Simulation summary

We ran DD-r2SCANH on KCuO (space group I4/mmm) (+1.5% biaxial strain parallel to (001)) and found that its computed Eg (direct) is 3.966 eV.
When ScMgB (space group R-3m) is calculated with r²SCAN, the EFG Vzz (Sc) is 1.05 ×10²¹ V/m², the EFG asymmetry parameter η at the Sc site is 0.00, the magnitude of the Sc quadrupole coupling constant is 5.57 MHz, the Sc NQR frequency ν_NQR (highest line) is 1.19 MHz, the EFG Vzz (Mg) is -0.71 ×10²¹ V/m² and the EFG asymmetry parameter η at the Mg site is 0.00.
We ran r²SCAN on Tm3B5O12 (space group Pmna) and found that its elastic shear modulus is 125 GPa and its E is 314 GPa.
We ran DFT-LDA on C40 tantalum digermanide and found that its mean atomic volume is 15.7 Å3/atom. In experiments on TaGe2 (P6222), the volume is 15.79 Å³/atom (diffraction).